Computed values

| formula | symmetry | case | method | remark | total (electronic + ionic) dielectric constant | lab value |
|---|---|---|---|---|---|---|
| WZ AlAs | - | - | PBE+D3(BJ) | - | 11 | AlAs (F-43m): static permittivity = 10.06 (300 K) |
| HfPbO3 | R3c | - | r²SCAN | - | 65 | HfPbO3 (Pbam): static permittivity = 90 (powder) |
| GaAl4P4As | R3m | - | r2SCAN+D4 | - | 10 | - |
| wurtzite MgTe | P63mc | at a pressure of 1.5 GPa | PBE | - | 8 | MgTe (β, wurtzite, P63mc) at ambient pressure: static permittivity = 6.1 |
| TcV2LiO9 | P4/n | - | r²SCAN | - | 21 | - |
| AlB2P3O12 | C2 | - | r²SCAN | - | 4 | - |
| Se2S | C2 | -1% (001) biaxial strain | PBE+D3(BJ) | doubtful | 17 | - |
| rutile GeO2 | P42/mnm | uniaxial [001] strain of +1.5% | PBEsol | - | 14 | unstrained GeO2 (P42/mnm): static permittivity = 14.5 (single crystal, in the basal plane, infrared reflectance) |
| Bi2Te3 | P-3m1 | - | r2SCAN+rVV10 | - | 55 | Bi2Te3 (phase not stated): static permittivity = 75 (along c, 15 K) |
| VCu3O4 | Pmn21 | - | r²SCAN | - | 15 | - |
| Ca2PI | R-3m | +2.4% axial strain along [11-20] at fixed cross-section | PBE | - | 14 | - |
| Al2PAs | P3m1 | +1.5% uniaxial strain along [11-20] | r²SCAN | - | 10 | - |